Calculated properties

| Compound | Space group | Theory | Energy of formation [eV per atom] | measured |
|---|---|---|---|---|
| (N2H6)(C2O2N8) | P-1 | r²SCAN+rVV10 | 0.04 | formation enthalpy = 425.7 kJ/mol (oxygen bomb combustion calorimetry) |
| KTaSi3O9 | P-6c2 | r²SCAN | -3.02 | - |
| Mn₅Co | Cmmm | r²SCAN | -0.06 | - |
| CaMoF₆ | Fm-3m | GGA-PBEsol | -3.01 | - |
| C₄H₁₀Cl₂N₂NiO₂ | P2₁/c | r²SCAN+rVV10 | -0.49 | - |
| Hf₃TiCN₃ | P4/mmm | BEEF-vdW | -1.51 | - |
| Ta₂CdC | R-3m | GGA-PBEsol | -0.43 | - |
| Zr₂FeNi | Pmma | r²SCAN | -0.21 | - |
| Sr₂NiSi₃ | Pmm2 | r²SCAN | -0.54 | - |
| LiGd₂RuO₆ | P2₁/c | r²SCAN | -2.69 | - |
| LuB₃O₆ | Ibam | r²SCAN | -2.92 | - |
| Tl2NpTe2O8 | P-1 | r²SCAN+U | -1.69 | - |
| SrMgNiGa | R3m | MACE-MPA-0 (machine-learned potential) | -0.24 | - |
| CuMgPtO₄ | Imma | r²SCAN+U | -1.39 | - |
| SrMg₂O₃ | Immm | r²SCAN | -2.90 | - |
| SrPbGeSe4 | Ama2 | r²SCAN | -1.03 | - |
| Y₄CoSb | P2₁/m | r²SCAN | -0.46 | - |
| RhNi₃Se₈ | P-3m1 | r²SCAN+rVV10 | -0.38 | - |
| Mg2PAs3 | Cmc21 | GGA-PBEsol | -0.19 | - |
| potassium silicide | I4₁/acd | r²SCAN | -0.13 | - |
| RbLiO | F-43m | GGA-PBEsol | -0.95 | - |
| Cs₃ReO₄ | I-42m | rev-vdW-DF2 | -1.79 | - |
| ZrAl₂B₆ | R-3m | GGA-PBEsol | -0.31 | - |
| NaYOsH6 | F-43m | GGA-PBEsol | -0.55 | - |